With r²SCAN, we obtain for Cu6Zn2Al in Cmmm a volume of 12 Å³/atom.

With r²SCAN, we obtain for Y<sub>3</sub>NiRh<sub>2</sub>In<sub>3</sub> in P-62m a volume of 21 Å³/atom.

Calculations on In<sub>2</sub>PaCl<sub>6</sub> in P2<sub>1</sub>/c with r2SCAN+rVV10 yield a volume of 30 Å³/atom.

Experiment gives C2H2N4O12 (P21/c) a volume of 11.43 Å³/atom (173 K, diffraction). Calculations on C<sub>2</sub>H<sub>2</sub>N<sub>4</sub>O<sub>12</sub> in P2<sub>1</sub>/c with r2SCAN+D3(BJ) yield a volume of 11 Å³/atom.

Calculations on Ca<sub>2</sub>AgSn<sub>2</sub> in C2/m with r²SCAN yield a volume of 27 Å³/atom.

Calculations on K<sub>4</sub>LaNp<sub>3</sub>O<sub>12</sub> in C2/m with r2SCAN+U yield a volume of 16 Å³/atom.

With rev-vdW-DF2, we obtain for Sc<sub>3</sub>Ti<sub>2</sub>N<sub>4</sub> in P-3m1 a volume of 12 Å³/atom.

With r²SCAN, we obtain for BaSrBiInO<sub>6</sub> in F-43m a volume of 15 Å³/atom.

With r²SCAN, we obtain for Mg4ZnGa5 in P4/mmm a volume of 18 Å³/atom.

As measured, CoPt3 (Pm-3m) has a volume of 14.06 Å³/atom (diffraction). Calculations on CoPt<sub>3</sub> in Pmm2 with r²SCAN yield a volume of 15 Å³/atom.

With r²SCAN, we obtain for Ti<sub>2</sub>Co<sub>2</sub>NiCuInGa in Pmm2 a volume of 13 Å³/atom.

Calculations on Sc5Ga3N8 in R-3m with HSE06 yield a volume of 11 Å³/atom.